Simulation summary

Task: estimate the r2SCAN meta-GGA result for the (110) SnCoTcTi surface (F-43m) (6.5 Å film).
Answer: E_vac − EF 4.38 eV

Q: What does r2SCAN meta-GGA give for AlPt/Al2O3 (remark: a learned potential made the glass; this method failed a lab check: effective work function on HfO₂)?
A: The gate electrode EWF is 4.288 eV.

Task: estimate the DFT-LDA result for FeCo2Ga (Fm-3m) (+2.4% biaxial strain in the (001) plane, other dimensions held).
Answer: magnetic moment per atom 1.28 μ_B/atom
In the lab, unstrained FeCo2Ga (Fm-3m) shows a saturation moment per atom of 1.26 μB.

Task: estimate the r2SCAN+rVV10 result for MnSrBaSe3 (Pnma).
Answer: mean atomic volume 28.5 Å^3/atom

Q: What does r2SCAN+rVV10 with HSE06 band edges give for the V(Zn) defect in SnZnBaS4 (Fdd2) (site 16b at 0.07 0.13 0.21) (remark: further charges may be stable)?
A: The emission linewidth at 300 K for electron capture by the -1 charge state is 0.43 eV.

Task: estimate the r2SCAN meta-GGA result for alpha-alumina (R-3c).
Answer: average static dielectric constant 9.8, average polar optical phonon energy ħω_po 107 meV and average phonon energy 63 meV
Measurements on Al2O3 (R-3c) find a static permittivity of 9.6 (α (corundum), 298 K, 99% Al2O3 ceramic).

Q: What does r2SCAN meta-GGA give for TaSb2 (C2/m)?
A: The shear modulus is 79 GPa and the elastic modulus (E) is 190 GPa.

Q: What does r2SCAN meta-GGA give for Hf3SiN (Cmcm)?
A: The density of states at the Fermi level with spin-orbit coupling is 0.39 per eV per atom and the cohesive energy per atom with spin-orbit coupling (SOC) is 6.75 eV/atom.

Q: What does r2SCAN meta-GGA give for Ba6CeO8 (Fm-3m)?
A: The avg. on-site spring constant k of Ba is 88 N/m, the avg. on-site spring constant k of Ce is 303 N/m and the avg. on-site spring constant k of O is 76 N/m.

Q: What does r2SCAN+rVV10 give for SrAg5Te4 (Immm)?
A: The mean Bader atomic volume of silver is 22.9 Å³, the mean Bader atomic volume of strontium is 19.8 Å³ and the mean Bader atomic volume of tellurium is 35.1 Å³.

Q: What does DFT-LDA give for Pt5GeSi3 (Amm2) (remark: doubtful: it includes the strain energy of another functional's geometry)?
A: The formation energy from the elements is -0.32 eV/atom.

Task: estimate the r2SCAN meta-GGA result for Au4SnSb3 (Imm2).
Answer: optical reflectivity R at 450 nm 65 %, optical reflectivity R at 550 nm 71 %, optical reflectivity R at 633 nm 73 % and optical reflectivity R at 650 nm 73 %

Q: What does r2SCAN meta-GGA give for SrAgIn6 (P4/mmm)?
A: The worst-axis ρ0λ is 31.6 ×10⁻¹⁶ Ω m².

Q: What does DFT (PBEsol) give for InGaAl4Sb6 (P3m1)?
A: The frequency of the lowest Γ-point optical mode (negative values denote imaginary frequencies) is 26.23 cm-1, the lattice thermal conductivity (κxx + κyy + κzz)/3 at 300 K is 12.17 W m-1 K-1, the lattice thermal conductivity perpendicular to the c axis at 300 K is 14.32 W m-1 K-1 and the mean κ_lat of the monoisotopic crystal at T = 300 K is 12.31 W m-1 K-1.

Q: What does r2SCAN meta-GGA give for Sn4Zn3ScBa2 (P-4m2)?
A: The EFG tensor eigenvalue Vzz for Ba is -2.90 ×10²¹ V/m², the EFG asymmetry parameter η at the Ba site is 0.84, the Ba quadrupolar coupling magnitude is 16.5 MHz, the position of the highest-frequency peak in the barium NQR spectrum is 9.19 MHz, the EFG tensor eigenvalue Vzz for Sc is -1.16 ×10²¹ V/m² and the EFG asymmetry parameter η at the Sc site is 0.00.

Task: estimate the r2SCAN with independent particles and HSE06's gap result for Al2CaSe2S2 (Cccm) (gap: HSE06, wavelength: 589, thickness: 500).
Answer: polarization anisotropy of the absorption onset 0.27 eV, α at λ = 589 nm 0.00 per μm, theoretical maximum solar cell efficiency for a film 500 nm thick 0.0 %, electronic contribution to the relative permittivity at the independent-particle level 4.96 and Abbe's number 21.2

Q: What does SCAN give for ScKS2 (P-3m1)?
A: The formation energy from the elements is -2.06 eV/atom.

Q: What does r2SCAN+U give for lithium manganese hydroxysulfate (LiMn(SO4)(OH)) (P2_1/c) (at 300 K)?
A: The median group velocity of heat-carrying phonons is 2.8 km/s and the median relaxation time τ of the heat carriers is 7.6 ps.

Task: estimate the r2SCAN meta-GGA result for In3Mg2La2 (Cmcm).
Answer: absorptive part of the interband relative permittivity at 0.5 eV 30, absorptive part of the interband relative permittivity at 0.75 eV 25, absorptive part of the interband relative permittivity at 1 eV 28, absorptive part of the interband relative permittivity at 1.25 eV 29, absorptive part of the interband relative permittivity at 1.5 eV 26 and absorptive part of the interband relative permittivity at 2 eV 26

Q: What does r2SCAN+SOC give for Ti substituting for Y (site 2 of 3) in Y3Sc2InN6 (Cm) (1 in 6)?
A: The substitutional energy is 0.75 eV.

Q: What does r2SCAN+rVV10 give for a statistically disordered mixed crystal of Pb0.062Cd0.938S (P6_3mc)?
A: The formation energy from the elements is -0.75 eV/atom.

Q: What does r2SCAN with HSE06 band edges give for the Sb(Te) defect in beryllium telluride (BeTe) (F-43m) (remark: further charges may be stable)?
A: The (-/0) acceptor level above the valence band is 0.80 eV and the (-/0) acceptor level below the conduction band is 1.89 eV.

Task: estimate the r2SCAN+rVV10 shifted to the HSE06 gap result for C16H14CdN6S4 (P-1).
Answer: RI at 589 nm (24° from the c axis) 1.76, n(589 nm) at 41° from the b axis 1.79 and n(589 nm) at 28° from the a axis 2.07

Q: What does DD-RSH-CAM with spin-orbit coupling give for YS2 (P21/c)?
A: The computed DD-RSH-CAM minimum direct gap minus fundamental gap is 0.85 eV.

Task: estimate the r2SCAN meta-GGA result for InYSi (Cmcm).
Answer: 3p orbital population per Si atom (occupied states) 2.9 and band center ε_3p − EF of occupied Si states -3.61 eV

Task: estimate the DFT (PBEsol) result for AlKSe2O8 (C2/m).
Answer: formation energy from the elements -1.43 eV/atom

Q: What does r2SCAN+rVV10 give for Au(111) on an YPO4(100) substrate (remark: this method failed a lab check: a work of adhesion's change between two substrates)?
A: The work of separation is 0.60 J m-2, the Wad (capped at 2γ_metal) is 0.60 J m-2 and the θc is 121 deg.

Q: What does r2SCAN meta-GGA give for ScSeS (C2/m)?
A: The 3d orbital population per Sc atom (occupied states) is 1.6, the 4p orbital population per Se atom (occupied states) is 4.4, the selenium 4p band centre (filled states only, valence band top at zero) is -2.81 eV, the 3p orbital population per S atom (occupied states) is 4.8 and the sulfur 3p band centre (filled states only, valence band top at zero) is -3.25 eV.

Task: estimate the r2SCAN meta-GGA result for SnGe2O4 (P4_2/mbc).
Answer: position of the strongest infrared absorption band 482 cm-1, intensity of the strongest IR band 1977 km/mol, sum of IR intensities 5863 km/mol and max. polar LO freq. 628 cm-1

Q: What does r2SCAN and r2SCAN+rVV10 give for dehydroxylated pyrophyllite (Al2Si4O11) (P-1)?
A: The electronic part of the relative permittivity (εel) is 2.37, the ionic dielectric constant is 2.47, the optical refractive index is 1.54, the linear birefringence is 0.027, the reflectance in the transparent region below the gap is 0.045 and the αe is 16.2 Å³ per formula unit.

Task: estimate the r2SCAN meta-GGA result for Co2Sc13 (P-1).
Answer: magnetic moment per atom 0.00 μ_B/atom

Q: What does DFT (PBEsol) give for ZrHfSi2 (P4/mmm) (+1% uniaxial strain along [100])?
A: The frequency of the lowest Γ-point optical mode (negative values denote imaginary frequencies) is 92.22 cm-1.